Calculated properties

- YNiIn2 (space group Cmcm, #63): r2SCAN+rVV10 volume per atom 20 Å3/atom [experiment: volume 20.52 Å³/atom (diffraction)]
- Cu2MgSnS2Se2 (space group C2, #5): DFT (LDA) volume per atom 21 Å3/atom
- Ru2PtGa4 (space group I4/mmm): PET-OMat-S (machine-learned potential) volume per atom 16 Å3/atom
- Po3AsP (space group P2/m, #10), 1 + 1 superlattice: rev-vdW-DF2 volume per atom 29 Å3/atom